| Compound | Space group | Case | Theory | Remark | Result | experimental value |
|---|---|---|---|---|---|---|
| alpha-Al2O3 | #167 | complex of carbon substituting for aluminum and an oxygen vacancy | HSE06 | C_Al–v_O(-1) can rearrange into a lower defect; C_Al–v_O can rearrange into a lower defect | metastable (0/-) charge transition level above the VBM 4.45 eV; metastable (0/-) charge transition level below the CBM 3.65 eV | - |
| Ba7Au4P | Cm | - | r2SCAN | - | ρ × λ (worst axis) 86.4 ×10⁻¹⁶ Ω m² | - |
| NbAuAl | #194 | - | HSE06 | - | ΔE_f -0.32 eV per atom | - |
| rhombohedral perovskite PrAlO3 | - | temperature: 300 | HSE06 | - | maximum directional lattice thermal conductivity κ_lat at T = 300 K (BTE with HSE06 force constants) 9.93 W m⁻¹ K⁻¹; mean phonon thermal conductivity κ_ph at 300 K for isotopically pure material (Boltzmann transport, HSE06) 7.88 W m⁻¹ K⁻¹; Γ_4ph/Γ_total of heat-carrying modes (300 K, BTE, HSE06) 11.2 %; cutoff MFP giving half of the total lattice thermal conductivity at 300 K by the BTE with the HSE06 hybrid functional 4.3 nm; 300 K lattice thermal conductivity (LTC) along a from the Peierls–Boltzmann equation using HSE06 6.85 W m⁻¹ K⁻¹; HSE06-BTE κ_l ∥ b at 300 K 6.85 W m⁻¹ K⁻¹ | - |
| NiPd3Zn | #12 | - | r2SCAN | - | ρ × λ (worst axis) 16.4 ×10⁻¹⁶ Ω m²; charge-current spin polarization P_j 44 % | - |
| Ba3Sn2P4 | #15 | - | r2SCAN+rVV10 | - | V/N 31.8 Å³ per atom | Ba3Sn2P4 (P21): volume = 30.63 Å³/atom (diffraction) |
| La2Rh4InGa3 | #115 | - | r2SCAN | - | minimum Rh–Ga interatomic distance 2.48 Å; minimum Rh–In interatomic distance 2.62 Å; minimum La–Rh interatomic distance 3.24 Å | - |
| Mg3Rh2In7 | C2/c | - | r2SCAN | - | rhodium 4d occupation number per atom 8.6; barycentre of the filled part of the Rh 4d band referenced to the Fermi energy -2.66 eV; indium 5s occupation number per atom 1.2; barycentre of the filled part of the In 5s band referenced to the Fermi energy -5.91 eV; indium 5p occupation number per atom 2.3; barycentre of the filled part of the In 5p band referenced to the Fermi energy -3.34 eV | - |
| Fd-3m Ge(110) on P4/nmm LaOF(100), fit 3 | - | - | r2SCAN+rVV10 | - | work of separation W_sep 1.31 J/m²; shortest interatomic distance across the interface 1.90 Å; interfacial dipole shift 2.82 eV | - |
| VB/6H-SiC (000-1) interface | - | - | r2SCAN with HSE06 band edges | this method failed its lab check | n-type Schottky barrier height 0.86 eV; p-type Schottky barrier height 2.04 eV | - |
| L21 TaCo2Al | - | - | OFR2 | - | net magnetic moment μ 0.50 μB per atom | saturation moment per atom = 0.375 μB |
| Zr2Ni9Sn | #123 | - | r2SCAN | - | ρ × λ (worst axis) 214 ×10⁻¹⁶ Ω m² | - |